Simulation summary

When Y$_{2}$Cu$_{5}$Ga$_{3}$ (Ibam) is calculated with DFT (r2SCAN), the bare Drude plasma energy is 4.43 eV, the minimum Drude plasma frequency over polarization directions is 4.18 eV, the lowest bulk plasmon energy is 13.58 eV, the plasmonic FOM (−Re ε/Im ε) at 633 nm is 1.6, the solar absorptance at zero transmittance is 28 % and the fraction of daylight transmitted by a 10-nm-thick film is 49 %.
We ran DFT (r2SCAN) on Zn$_{6}$InGa$_{2}$ (P4/mmm) and found that its bare Drude plasma energy is 8.62 eV, its minimum Drude plasma frequency over polarization directions is 8.30 eV, its lowest bulk plasmon energy is 12.37 eV, its plasmonic FOM (−Re ε/Im ε) at 633 nm is 1.4, its solar absorptance at zero transmittance is 15 % and its fraction of daylight transmitted by a 10-nm-thick film is 13 %.
We ran DFT (r2SCAN) on ErMo$_{6}$S$_{8}$ (R$\bar{3}$) and found that its bare Drude plasma energy is 1.49 eV, its minimum Drude plasma frequency over polarization directions is 0.99 eV, its lowest bulk plasmon energy is 21.81 eV, its solar absorptance at zero transmittance is 60 %, its fraction of daylight transmitted by a 10-nm-thick film is 24 % and its spectral width of the indefinite-permittivity range is 0.00 eV.
When IrCu$_{5}$Al$_{6}$ (Immm) is calculated with DFT (r2SCAN), the bare Drude plasma energy is 5.66 eV, the minimum Drude plasma frequency over polarization directions is 5.01 eV, the lowest bulk plasmon energy is 18.22 eV, the plasmonic FOM (−Re ε/Im ε) at 633 nm is 0.24, the solar absorptance at zero transmittance is 34 % and the fraction of daylight transmitted by a 10-nm-thick film is 17 %.
We ran DFT (r2SCAN) on VSi$_{2}$ (I4/mmm) and found that its bare Drude plasma energy is 4.97 eV, its minimum Drude plasma frequency over polarization directions is 4.41 eV, its solar absorptance at zero transmittance is 52 %, its fraction of daylight transmitted by a 10-nm-thick film is 28 %, its spectral width of the indefinite-permittivity range is 0.00 eV and its mean imaginary dielectric constant ε₂ due to interband transitions at wavelengths of 800 to 2500 nm is 18. Experimentally, VSi2 (P6222) has a plasma energy of 2.75 eV (Drude fit to optical constants).
We ran DFT (r2SCAN) on HoCd3 (Cmcm) and found that its bare Drude plasma energy is 4.78 eV, its minimum Drude plasma frequency over polarization directions is 4.05 eV, its lowest bulk plasmon energy is 10.58 eV, its plasmonic FOM (−Re ε/Im ε) at 633 nm is 0.52, its solar absorptance at zero transmittance is 36 % and its fraction of daylight transmitted by a 10-nm-thick film is 29 %.
We ran DFT (r2SCAN) on Ba$_{2}$ScCmO$_{6}$ (Fm$\bar{3}$m) and found that its bare Drude plasma energy is 2.18 eV, its solar absorptance at zero transmittance is 78 % and its fraction of daylight transmitted by a 10-nm-thick film is 89 %.
When VWC (P3m1) is calculated with DFT (r2SCAN), the bare Drude plasma energy is 5.50 eV, the minimum Drude plasma frequency over polarization directions is 5.21 eV, the lowest bulk plasmon energy is 23.61 eV, the solar absorptance at zero transmittance is 42 %, the fraction of daylight transmitted by a 10-nm-thick film is 23 % and the spectral width of the indefinite-permittivity range is 0.00 eV.
We ran DFT (r2SCAN) on MgPd$_{3}$Au$_{2}$ (Cmmm) and found that its bare Drude plasma energy is 5.16 eV, its minimum Drude plasma frequency over polarization directions is 4.70 eV, its plasmonic FOM (−Re ε/Im ε) at 633 nm is 0.28, its solar absorptance at zero transmittance is 37 %, its fraction of daylight transmitted by a 10-nm-thick film is 27 % and its spectral width of the indefinite-permittivity range is 0.00 eV.
When Nb$_{2}$Co$_{3}$Ge (P6$_{3}$/mmc) is calculated with DFT (r2SCAN), the bare Drude plasma energy is 3.07 eV, the minimum Drude plasma frequency over polarization directions is 2.46 eV, the lowest bulk plasmon energy is 20.27 eV, the plasmonic FOM (−Re ε/Im ε) at 633 nm is 0.02, the solar absorptance at zero transmittance is 40 % and the fraction of daylight transmitted by a 10-nm-thick film is 19 %.
We ran DFT (r2SCAN) on La$_{2}$AgIn (Pmm2) and found that its bare Drude plasma energy is 2.71 eV, its minimum Drude plasma frequency over polarization directions is 2.03 eV, its lowest bulk plasmon energy is 11.16 eV, its plasmonic FOM (−Re ε/Im ε) at 633 nm is 0.28, its solar absorptance at zero transmittance is 41 % and its fraction of daylight transmitted by a 10-nm-thick film is 27 %.
When CaZnSn (Pnma) is calculated with DFT (r2SCAN), the bare Drude plasma energy is 2.46 eV, the minimum Drude plasma frequency over polarization directions is 2.04 eV, the lowest bulk plasmon energy is 12.92 eV, the solar absorptance at zero transmittance is 47 %, the fraction of daylight transmitted by a 10-nm-thick film is 14 % and the spectral width of the indefinite-permittivity range is 0.09 eV.
When MgAgGa2 (I4/mmm) is calculated with DFT (r2SCAN), the bare Drude plasma energy is 7.64 eV, the minimum Drude plasma frequency over polarization directions is 6.59 eV, the lowest bulk plasmon energy is 12.39 eV, the plasmonic FOM (−Re ε/Im ε) at 633 nm is 1.4, the solar absorptance at zero transmittance is 15 % and the fraction of daylight transmitted by a 10-nm-thick film is 14 %.
When CaIr$_{6}$Si$_{4}$ (P$\bar{6}$m2) is calculated with DFT (r2SCAN), the bare Drude plasma energy is 3.43 eV, the minimum Drude plasma frequency over polarization directions is 3.36 eV, the lowest bulk plasmon energy is 22.00 eV, the solar absorptance at zero transmittance is 48 %, the fraction of daylight transmitted by a 10-nm-thick film is 24 % and the spectral width of the indefinite-permittivity range is 0.00 eV.
We ran DFT (r2SCAN) on Y$_{5}$IrAu$_{4}$ (P4/mmm) and found that its bare Drude plasma energy is 4.98 eV, its minimum Drude plasma frequency over polarization directions is 4.21 eV, its lowest bulk plasmon energy is 11.43 eV, its plasmonic FOM (−Re ε/Im ε) at 633 nm is 0.44, its solar absorptance at zero transmittance is 38 % and its fraction of daylight transmitted by a 10-nm-thick film is 52 %.
When Co$_{3}$InGe$_{2}$ (P6/mmm) is calculated with DFT (r2SCAN), the bare Drude plasma energy is 2.99 eV, the lowest bulk plasmon energy is 15.97 eV, the solar absorptance at zero transmittance is 46 %, the fraction of daylight transmitted by a 10-nm-thick film is 30 % and the mean imaginary dielectric constant ε₂ due to interband transitions at wavelengths of 800 to 2500 nm is 39.
When La2TiPt3Ge4 (P-4m2) is calculated with DFT (r2SCAN), the bare Drude plasma energy is 3.06 eV, the minimum Drude plasma frequency over polarization directions is 1.02 eV, the lowest bulk plasmon energy is 15.21 eV, the plasmonic FOM (−Re ε/Im ε) at 633 nm is 0.02, the solar absorptance at zero transmittance is 46 % and the fraction of daylight transmitted by a 10-nm-thick film is 27 %.
We ran DFT (r2SCAN) on Pd$_{5}$SnSe (P4/mmm) and found that its bare Drude plasma energy is 4.36 eV, its minimum Drude plasma frequency over polarization directions is 4.21 eV, its plasmonic FOM (−Re ε/Im ε) at 633 nm is 0.38, its solar absorptance at zero transmittance is 40 %, its fraction of daylight transmitted by a 10-nm-thick film is 27 % and its spectral width of the indefinite-permittivity range is 0.00 eV.
When Mg$_{2}$Al$_{3}$ (R$\bar{3}$m) is calculated with DFT (r2SCAN), the bare Drude plasma energy is 8.94 eV, the minimum Drude plasma frequency over polarization directions is 8.79 eV, the lowest bulk plasmon energy is 13.78 eV, the plasmonic FOM (−Re ε/Im ε) at 633 nm is 2.0, the solar absorptance at zero transmittance is 10 % and the fraction of daylight transmitted by a 10-nm-thick film is 12 %.
We ran DFT (r2SCAN) on Ti$_{2}$TaCu (P4/mmm) and found that its bare Drude plasma energy is 3.77 eV, its minimum Drude plasma frequency over polarization directions is 3.06 eV, its lowest bulk plasmon energy is 17.78 eV, its plasmonic FOM (−Re ε/Im ε) at 633 nm is 0.45, its solar absorptance at zero transmittance is 38 % and its fraction of daylight transmitted by a 10-nm-thick film is 26 %.
When La$_{5}$CO$_{4}$ (Immm) is calculated with DFT (r2SCAN), the bare Drude plasma energy is 4.76 eV, the minimum Drude plasma frequency over polarization directions is 4.20 eV, the lowest bulk plasmon energy is 12.88 eV, the plasmonic FOM (−Re ε/Im ε) at 633 nm is 0.60, the solar absorptance at zero transmittance is 44 % and the fraction of daylight transmitted by a 10-nm-thick film is 71 %.
When MgAg5Ga6 (C2/m) is calculated with DFT (r2SCAN), the bare Drude plasma energy is 8.00 eV, the minimum Drude plasma frequency over polarization directions is 6.61 eV, the lowest bulk plasmon energy is 11.39 eV, the plasmonic FOM (−Re ε/Im ε) at 633 nm is 1.7, the solar absorptance at zero transmittance is 16 % and the fraction of daylight transmitted by a 10-nm-thick film is 21 %.
When ZrTiSbAs (P6$_{3}$mc) is calculated with DFT (r2SCAN), the bare Drude plasma energy is 2.25 eV, the minimum Drude plasma frequency over polarization directions is 1.98 eV, the lowest bulk plasmon energy is 18.09 eV, the solar absorptance at zero transmittance is 48 %, the fraction of daylight transmitted by a 10-nm-thick film is 26 % and the spectral width of the indefinite-permittivity range is 0.00 eV.
We ran DFT (r2SCAN) on CrNi6Al (P4/mmm) and found that its bare Drude plasma energy is 3.27 eV, its minimum Drude plasma frequency over polarization directions is 2.78 eV, its lowest bulk plasmon energy is 12.76 eV, its plasmonic FOM (−Re ε/Im ε) at 633 nm is 0.37, its solar absorptance at zero transmittance is 33 % and its fraction of daylight transmitted by a 10-nm-thick film is 15 %.